## Rb₂Te₂ [P-62m, hexagonal]
r2SCAN+rVV10 shifted to the HSE06 gap results
static refractive index n(0): 2.08
high-frequency dielectric constant: 4.31
589 nm refractive index: 2.26
Δn(λ → ∞): 0.617
birefringence at 589 nm: 0.913
direct optical absorption onset E_onset at 1 μm⁻¹: 3.15 eV

## cesium hexachlorocerate(IV) (Cs₂CeCl₆) [Fm-3m, cubic]
r2SCAN+rVV10 shifted to the HSE06 gap results
static refractive index n(0): 1.78
high-frequency dielectric constant: 3.17
589 nm refractive index: 1.83
Abbe number (ν_d): 18
direct optical absorption onset E_onset at 1 μm⁻¹: 3.54 eV
calculated offset of the absorption onset above the band gap: 0.19 eV

## CdAsCl [P2₁/m, monoclinic]
r2SCAN+rVV10 shifted to the HSE06 gap results
static refractive index n(0): 2.67
high-frequency dielectric constant: 7.12
589 nm refractive index: 2.84
Δn(λ → ∞): 0.184
birefringence at 589 nm: 0.166
direct optical absorption onset E_onset at 1 μm⁻¹: 1.15 eV

## Tl₂Ba₂PbCu₂O₈ [I4/mmm, tetragonal]
r2SCAN shifted to the HSE06 gap results
static refractive index n(0): 2.57
high-frequency dielectric constant: 6.61
589 nm refractive index: 4.40
Δn(λ → ∞): 0.051
birefringence at 589 nm: 2.480
direct optical absorption onset E_onset at 1 μm⁻¹: 1.73 eV

## K2Zn2(SO4)3 [P213]
r2SCAN shifted to the HSE06 gap results
static refractive index n(0): 1.61
high-frequency dielectric constant: 2.60
589 nm refractive index: 1.62
Abbe number (ν_d): 81
direct optical absorption onset E_onset at 1 μm⁻¹: 7.79 eV
calculated offset of the absorption onset above the band gap: 0.94 eV
lab value: refractive index = 1.592 (powder, at 589 nm, grain immersion)

## cesium ozonide (CsO₃) [P2₁/c, monoclinic]
r2SCAN shifted to the HSE06 gap results
static refractive index n(0): 1.61
high-frequency dielectric constant: 2.59
589 nm refractive index: 1.64
Δn(λ → ∞): 0.255
birefringence at 589 nm: 0.303
Abbe number (ν_d): 21

## Li₃RuO₄ [P2/c, monoclinic]
r2SCAN shifted to the HSE06 gap results
static refractive index n(0): 2.30
high-frequency dielectric constant: 5.27
589 nm refractive index: 2.47
Δn(λ → ∞): 0.145
birefringence at 589 nm: 0.194
Abbe number (ν_d): 6.9

## Te₂SO₇ [Pmn2₁, orthorhombic]
r2SCAN+rVV10 shifted to the HSE06 gap results
static refractive index n(0): 1.96
high-frequency dielectric constant: 3.83
589 nm refractive index: 2.00
Δn(λ → ∞): 0.042
birefringence at 589 nm: 0.043
Abbe number (ν_d): 29

## Cu2U3Se7 [P63]
r2SCAN shifted to the HSE06 gap results
static refractive index n(0): 3.61
high-frequency dielectric constant: 13.0
589 nm refractive index: 3.49
Δn(λ → ∞): 0.282
birefringence at 589 nm: 0.077
direct optical absorption onset E_onset at 1 μm⁻¹: 1.03 eV

## Al₂SiO₅ [Pm, monoclinic]
r2SCAN shifted to the HSE06 gap results
static refractive index n(0): 1.61
high-frequency dielectric constant: 2.58
589 nm refractive index: 1.62
Δn(λ → ∞): 0.004
birefringence at 589 nm: 0.004
Abbe number (ν_d): 83
lab value: Al2SiO5 (orthorhombic): refractive index = 1.66 (at 589 nm); Al2SiO5 (sillimanite, Pnma): size of the birefringence = 0.02 (at 589 nm, gamma minus alpha)

## LaPuBr6 [R-3]
r2SCAN+rVV10 shifted to the HSE06 gap results
static refractive index n(0): 1.82
high-frequency dielectric constant: 3.32
589 nm refractive index: 1.85
Δn(λ → ∞): 0.003
birefringence at 589 nm: 0.003
Abbe number (ν_d): 37

## CsBi [P2₁/c, monoclinic]
r2SCAN+rVV10 shifted to the HSE06 gap results
static refractive index n(0): 3.09
high-frequency dielectric constant: 9.54
589 nm refractive index: 3.43
Δn(λ → ∞): 0.749
birefringence at 589 nm: 1.079
direct optical absorption onset E_onset at 1 μm⁻¹: 0.85 eV

## CsZnPS₄ [P2₁/m, monoclinic]
r2SCAN+rVV10 shifted to the HSE06 gap results
static refractive index n(0): 2.05
high-frequency dielectric constant: 4.19
589 nm refractive index: 2.11
Δn(λ → ∞): 0.151
birefringence at 589 nm: 0.166
Abbe number (ν_d): 24

## Cu(BF₄)F [C2/c, monoclinic]
r2SCAN shifted to the HSE06 gap results
static refractive index n(0): 1.39
high-frequency dielectric constant: 1.92
589 nm refractive index: 1.39
Δn(λ → ∞): 0.083
birefringence at 589 nm: 0.091
Abbe number (ν_d): 79

## Fe₄O₃F₅ [Pc, monoclinic]
r2SCAN+U shifted to the HSE06 gap results
static refractive index n(0): 2.01
high-frequency dielectric constant: 4.03
589 nm refractive index: 2.28
Δn(λ → ∞): 0.121
birefringence at 589 nm: 0.511
direct optical absorption onset E_onset at 1 μm⁻¹: 1.62 eV

## K₃Np₂PuSe₆ [C2/m, monoclinic]
r2SCAN+rVV10 shifted to the HSE06 gap results
static refractive index n(0): 2.40
high-frequency dielectric constant: 5.77
589 nm refractive index: 2.51
Δn(λ → ∞): 0.421
birefringence at 589 nm: 0.630
direct optical absorption onset E_onset at 1 μm⁻¹: 1.77 eV